DFT results

[DFT (LDA)] SrCoSi3 [I4mm, #107], compare: mixture: V0 (LDA) = 16.02 A^3/atom, E_form calculated within the LDA = -0.547 eV/atom
[DFT (LDA)] KNa2Sb [Fm-3m, #225], compare: mixture: V0 (LDA) = 26.60 A^3/atom, E_form calculated within the LDA = -0.494 eV/atom
[DFT (LDA)] LaCuC [P42/mmc, #131], compare: mixture: V0 (LDA) = 17.03 A^3/atom, E_form calculated within the LDA = -0.024 eV/atom
[DFT (LDA)] TlLuSe2 [R-3m, #166], compare: mixture: V0 (LDA) = 25.73 A^3/atom, E_form calculated within the LDA = -1.301 eV/atom
[DFT (LDA)] monoclinic strontium monoaluminate, compare: elements: V0 (LDA) = 13.12 A^3/atom, E_form calculated within the LDA = -3.368 eV/atom [measured: volume = 13.71 Å³/atom (diffraction), formation enthalpy = -2340.5 kJ/mol (298 K)]